| Compound | Symmetry | Case | Functional | Remark | Result | experiment |
|---|---|---|---|---|---|---|
| AgMgPO4 | P-1 | - | DFT (r2SCAN) | - | elastic constant C45 -4.1 GPa; elastic constant C46 -2.7 GPa; elastic constant C56 4.8 GPa | - |
| KAgSn₂Cl₆ | P1, no. 1 | - | r2SCAN+rVV10 | - | ⟨V_Bader⟩(K) 21.5 Å3; ⟨V_Bader⟩(Ag) 20.5 Å3; ⟨V_Bader⟩(Sn) 25.4 Å3; ⟨V_Bader⟩(Cl) 30.6 Å3 | - |
| RbAcNb₂O₇ | P4/mmm, no. 123 | - | hybrid DFT (HSE06) | - | theoretical VBM–CBM gap 3.10 eV | - |
| alpha-NdB₃O₆ | - | - | DFT (PBEsol) | - | volume per atom 10.1 A^3/atom | volume = 10.36 Å³/atom (diffraction) |
| PbSi₅C₄Ge₂ | P3m1, no. 156 | - | DFT (r2SCAN) | without LO-TO splitting | highest phonon wavenumber at q = 0 (without LO–TO splitting) 836 cm-1 | - |
| CuRuBr₆ | C2/m, no. 12 | - | r2SCAN+rVV10 | - | E_hull 3 meV atom⁻¹; atomisation energy per atom 2.83 eV atom⁻¹; volumetric mass density 5.02 g cm⁻³ | - |
| Ni2Mn3V(PO4)6 | P1 | - | r2SCAN+U | - | elastic constant C44 63.3 GPa; elastic constant C55 42.2 GPa; elastic constant C66 50.4 GPa; elastic constant C14 -3.3 GPa; elastic constant C15 4.9 GPa; elastic constant C16 1.5 GPa | - |
| AlTa₀.₃₅Nb₀.₆₅O₄ | C2/m, no. 12 | chemically disordered alloy | hybrid DFT (HSE06) | - | conduction band edge near k = (0.45, 0, 0.31) relative to the VBM 5.24 eV; conduction band edge near k = (0.83, 0, −0.17) relative to the VBM 5.32 eV; conduction band edge near k = (0.03, 0.43, 0.48) relative to the VBM 5.53 eV; conduction band edge near k = (0.11, 0.42, −0.3) relative to the VBM 5.56 eV | - |
| Zr₅Fe₄Rh | P4/mmm, no. 123 | - | DFT (r2SCAN) | - | spontaneous magnetization 0.22 T; spin polarization at EF -19 % | - |
| SrWN₃ | P2₁/c, no. 14 | - | hybrid DFT (HSE06) | - | enthalpy of formation -0.58 eV atom⁻¹ | - |
| Na15CuSi16O16N16 | P1 | - | DFT (r2SCAN) | - | self-trapped hole (STH) binding energy 1.26 eV; position of the hole polaron level relative to the valence band edge 2.42 eV | - |
| Cu₂BeSnSe₄ | I4̄, no. 82 | - | HSE06 + spin-orbit coupling | - | undoped conductivity σ along lattice vector a divided by scattering time τ at 600 K 8.5e-05 ×10¹⁸ per Ω m s; undoped conductivity σ along lattice vector a divided by scattering time τ at 900 K 0.0067 ×10¹⁸ per Ω m s; conductivity-to-relaxation-time ratio (undoped, c direction, 600 K) 7.1e-05 ×10¹⁸ per Ω m s; conductivity-to-relaxation-time ratio (undoped, c direction, 900 K) 0.0054 ×10¹⁸ per Ω m s | - |
| Ta₇Mo | Pmmm, no. 47 | - | DFT (r2SCAN) | - | width of the energy range where the principal components of Re ε differ in sign 0.00 eV; average interband ε₂ between 800 and 2500 nm 35 | - |
| C₁₃H₁₃NO₃S | P1̄, no. 2 | - | r2SCAN+rVV10 | - | ⟨V_Bader⟩(C) 10.8 Å3; ⟨V_Bader⟩(H) 6.1 Å3; ⟨V_Bader⟩(O) 16.8 Å3; ⟨V_Bader⟩(N) 13.2 Å3; ⟨V_Bader⟩(S) 5.7 Å3 | - |
| Sc₃RuIr₂Ge₃ | Amm2, no. 38 | - | DFT (r2SCAN) | - | unscreened free-carrier plasma energy ħω_p 4.52 eV; minimum Drude plasma frequency over polarization directions 1.69 eV; lowest volume plasmon energy Ep 19.37 eV; solar absorptance αs (opaque) 45 %; daylight transmission at 10 nm thickness 32 %; width of the energy range where the principal components of Re ε differ in sign 0.52 eV | - |
| SrYCuSi₃ | Fmmm, no. 69 | - | DFT (r2SCAN) | - | 4d-projected electron count per Y site in the occupied bands 2.1; barycentre of the filled part of the Y 4d band referenced to the Fermi energy -2.43 eV; 3d-projected electron count per Cu site in the occupied bands 9.7; barycentre of the filled part of the Cu 3d band referenced to the Fermi energy -3.72 eV; 3p-projected electron count per Si site in the occupied bands 3.3; barycentre of the filled part of the Si 3p band referenced to the Fermi energy -3.34 eV | - |
| Cs2BiOF5 | I4mm | - | MS-PBEl | - | enthalpy of formation -2.09 eV atom⁻¹ | - |
| C₁₅H₁₃ClN₂OS | P1̄, no. 2 | - | r2SCAN+rVV10 | - | 2p-projected electron count per C site in the occupied bands 2.7; barycentre of the filled part of the C 2p band referenced to the valence band edge Ev -5.15 eV; 1s-projected electron count per H site in the occupied bands 0.7; barycentre of the filled part of the H 1s band referenced to the valence band edge Ev -5.98 eV; 2p-projected electron count per O site in the occupied bands 4.1; barycentre of the filled part of the O 2p band referenced to the valence band edge Ev -4.96 eV | - |
| La4IrPtAu2 | P2/m | - | DFT (r2SCAN) | - | 5d-projected electron count per La site in the occupied bands 2.0; barycentre of the filled part of the La 5d band referenced to the Fermi energy -2.68 eV; 4f-projected electron count per La site in the occupied bands 0.2; barycentre of the filled part of the La 4f band referenced to the Fermi energy -2.42 eV; 5d-projected electron count per Ir site in the occupied bands 8.1; barycentre of the filled part of the Ir 5d band referenced to the Fermi energy -2.60 eV | - |
| ordered Ba₀.₆Sr₀.₄Cl₂ | R3̄m, no. 166 | - | a fit to the RPA's screening (on r2SCAN's bands) | - | range-separation parameter of the model dielectric function 1.27 Å⁻¹ | - |
| tetragonal LaOCl | - | - | vdW-DF2 | - | theoretical VBM–CBM gap 3.93 eV | - |
| B1 CdO(100)/rhombohedral RbSmO₂(101̄4) heterojunction | - | - | r2SCAN+rVV10 with HSE06 band edges | 4f levels left out | valence band offset ΔEv (positive if lower in RbSmO₂) 0.38 eV; conduction band offset ΔEc (positive if lower in RbSmO₂) -3.62 eV | - |
| SrMg₂Au₄Zn | R3̄m, no. 166 | - | DFT (r2SCAN) | - | K0 67 GPa | - |
| InPCl6 | P312 | - | vdW-DF-cx | - | lowest optical phonon frequency at Γ (imaginary shown as negative) 43.20 cm-1 | - |